DFT results

r²SCAN+U gives Lu2VMoO7 (Imma) (remark: the magnetic order is undecided) a maximum magnetic moment on an individual atom of 1.11 μ_B, a saturation magnetisation μ_0M_s of 0.27 T, an absolute value of the spin polarization at EF of 100 % and a lowest energy among non-FM spin configurations, referenced to FM of 2 meV per magnetic atom. DFT (PBEsol) predicts that HfSnSe4 (I-4) has a Voigt–Reuss–Hill shear modulus of 7.54 GPa, a VRH Young's modulus of 19.16 GPa, an elastic modulus C11 of 19.49 GPa, an elastic modulus C12 of 5.97 GPa and an elastic modulus C13 of 14.84 GPa. DFT-LDA gives hexagonal ordered Hf0.5Zr0.5N (P-6m2) a DOS within ~0.2 eV of EF of 0.256 states/eV per atom. r2SCAN meta-GGA gives K2BC3N3 (P-62m) an average volume per atom of 17.9 A^3/atom. r²SCAN+U+rVV10 predicts that monoclinic TiMoBr2Cl4 (C2/m) has a formation energy per atom of -1.46 eV per atom. DFT (PBEsol) predicts that matlockite-type BaFCl (P4/nmm) has an average volume per atom of 22.8 A^3/atom. As measured, BaFCl (P4/nmm) has a volume of 23.25 Å³/atom (diffraction). r²SCAN+rVV10 predicts that CaB2O4 (C2) has a lowest optic-mode frequency ω_opt,min of 144 1/cm, a frequency of the highest optical mode at the Γ point (LO–TO splitting included) of 1611 1/cm and a total bandwidth of hyperbolic dispersion of 688 1/cm. r2SCAN meta-GGA gives monoclinic Sm4Fe3PdO12 (P2_1/c) (remark: 4f moments left out) a maximum magnetic moment on an individual atom of 3.77 μ_B, a saturation magnetisation μ_0M_s of 0.00 T and a lowest energy among non-FM spin configurations, referenced to FM of -176 meV per magnetic atom. r²SCAN+rVV10 predicts that monoclinic La(BF4)F2 (P2_1) has a formation energy per atom of -3.75 eV per atom. r2SCAN meta-GGA gives orthorhombic RaPdF4 (Cmc2_1) a maximum magnetic moment on an individual atom of 1.30 μ_B, a saturation magnetisation μ_0M_s of 0.00 T and a lowest energy among non-FM spin configurations, referenced to FM of -160 meV per magnetic atom. PET-OMAD-S (machine-learned potential) predicts that cubic ordered AuAl1.5Ga0.5 (Pn-3m) has a bulk elastic modulus of 97 GPa. r2SCAN meta-GGA gives cubic Ru2VIn (Fm-3m) a total magnetic moment per atom of 0.00 μB per atom.